Calculated properties

Experiment gives unstrained Ag3Sn (Pmmn) a volume of 18.49 Å³/atom (diffraction). We ran PET-MAD-S 1.6 (machine-learned potential) on ε-Ag3Sn (Pmmn) (+1.5% uniaxial strain along [010]) and found that its volume per atom is 18.9 Å³/atom.

When monoclinic SrAuScSe$_3$ (C2/m, #12) is calculated with r²SCAN, the volume per atom is 24.4 Å³/atom.

We ran r²SCAN on In5AsSb4 (I-4) and found that its lowest q = 0 optical phonon frequency ν$_{opt}$ (minus sign if imaginary) is 51.09 1/cm.

When orthorhombic Ta$_3$Co$_4$Ge$_2$Si$_2$ (Immm, #71) (cell parameters taken from Zr$_3$Co$_4$Ge$_2$Si$_2$) is calculated with BLYP, the computed band gap is 0.00 eV.

We ran r²SCAN on Ru5Rh (Amm2) and found that its d$_{NN}$(Ru–Ru) is 2.63 Å and its first-neighbor distance r(Ru–Rh) is 2.65 Å.

We ran r²SCAN on orthorhombic Y$_2$Zn$_5$In (Cmcm, #63) and found that its volume per atom is 19.5 Å³/atom.

When tetragonal Cr$_2$MnCo (P4mm, #99) is calculated with r²SCAN, the reflectance at 450 nm is 55 %, the reflectance at 550 nm is 53 %, the reflectance at 633 nm is 56 % and the reflectance at 650 nm is 56 %.

We ran r²SCAN on orthorhombic Ca$_2$Mg$_5$Zn$_4$ (Immm, #71) and found that its Re(ε) at 633 nm is -21 and its imaginary dielectric function ε$_2$(633 nm) is 16.

We ran r2SCAN+rVV10 on C4H4BrN2NaO3 (C2/c) and found that its B$_0$ is 23 GPa.

We ran RPA@r2SCAN on bcc calcium and found that its energy relative to fcc is 16.27 meV per atom.

When trigonal Ge$_2$Sb$_2$S$_5$ (P$\bar{3}$m1, #164) is calculated with HSE06 + spin-orbit coupling, the intrinsic Seebeck coefficient along the a axis at 600 K is -55 μV K⁻¹, the intrinsic Seebeck coefficient along the a axis at 900 K is -69 μV K⁻¹, the undoped c-axis Seebeck coefficient at 300 K is -35 μV K⁻¹ and the undoped c-axis Seebeck coefficient at 600 K is -38 μV K⁻¹.

When hexagonal La$_3$TiSb$_5$ (P6$_3$/mcm, #193) (compare: elements) is calculated with PBEsol, the volume calculated with the PBEsol functional is 26.64 Å³/atom and the formation energy calculated with the PBEsol functional is -1.051 eV/atom.

We ran r²SCAN on the (001) triclinic Al$_{11}$O$_{15}$N surface (P1, #1) (remark: may be polar) and found that its specific surface energy is 1.72 J/m^2.

We ran HSE06 on Ba on the Sn site ($\mathrm{Ba_{Sn}}$) in rutile tin dioxide and found that its transition level ε(-1/-2) measured from the VBM is 1.55 eV and its transition level ε(-1/-2) measured down from the CBM is 1.29 eV.

When the (001) orthorhombic ordered Sr$_{1.5}$Ca$_{1.5}$Au$_2$ surface (Amm2, #38) (Sr$_2$Au$_2$ termination above Au and, on the other side, Au termination above Sr) is calculated with r²SCAN, the γ$_{avg}$ is 0.66 J/m^2 and the mean tensile surface stress τ (in-plane average) is 0.4 N/m.

When orthorhombic YLu$_3$Zr$_2$P$_6$ (Amm2, #38) ((010) in-plane biaxial strain of -0.75%) is calculated with HSE06, the D(E) averaged from about 0.4 eV below to about 0.4 eV above E$_F$ is 0.214 states/eV per atom, the strain energy per atom is 2.100 meV per atom and the average of the two in-plane principal stresses (tension taken as positive) is -2.284 GPa.

When hexagonal boron triiodide (P6$_3$/m, #176) (2 GPa) is calculated with r²SCAN, the directionally averaged hole effective mass (harmonic mean) is 1.232 m_e.

When the (110) surface of ZnHfN2 (I-42d) (8.3 Å film) is calculated with r²SCAN, the specific surface energy is 1.84 J/m^2.

We ran PBEsol on Ti2V (P-3m1) and found that its lowest q = 0 optical phonon frequency ν$_{opt}$ (minus sign if imaginary) is -88.53 1/cm.

When tetragonal Co$_5$Al$_4$Ge (P4/mmm, #123) (under uniaxial strain of +0.5% in the [001] direction) is calculated with LDA, the computed band gap is 0.00 eV.

When monoclinic MgAu$_2$In (P2/m, #10) is calculated with r²SCAN, the reflectance at 450 nm is 84 %, the reflectance at 550 nm is 83 %, the reflectance at 633 nm is 83 % and the reflectance at 650 nm is 82 %.

When orthorhombic LaPrS$_3$ (Pnma, #62) is calculated with Boltzmann equation in r2SCAN+rVV10, the relative coherence contribution to the lattice thermal conductivity at 300 K (BTE, r2SCAN) is 6.53 %, the lattice thermal conductivity anisotropy ratio κ$_{max}$/κ$_{min}$ at 300 K (BTE, r2SCAN) is 1.98, the lattice contribution to the thermal conductivity along the least conducting axis at 300 K, calculated by solving the BTE with the r²SCAN functional is 2.12 W/mK, the mean relative phonon linewidth at 300 K (BTE, r2SCAN) is 1.73 % and the average κ$_{lat}$ (r2SCAN+vdW, 300 K) is 3.05 W/mK.

When interstitial Y ($\mathrm{Y_{i}}$) in cubic Y$_3$ScO$_6$ (Ia$\bar{3}$, #206) is calculated with DD-RSH-CAM (remark: further charges may be stable), the transition level ε(+3/+2) measured from the VBM is 4.50 eV, the transition level ε(+3/+2) measured down from the CBM is 2.22 eV, the transition level ε(+2/+1) measured from the VBM is 5.49 eV and the transition level ε(+2/+1) measured down from the CBM is 1.24 eV.

When cubic Na$_6$OTe$_2$ (Fm$\bar{3}$m, #225) is calculated with HSE06, the computed E$_g$ (direct) is 1.68 eV.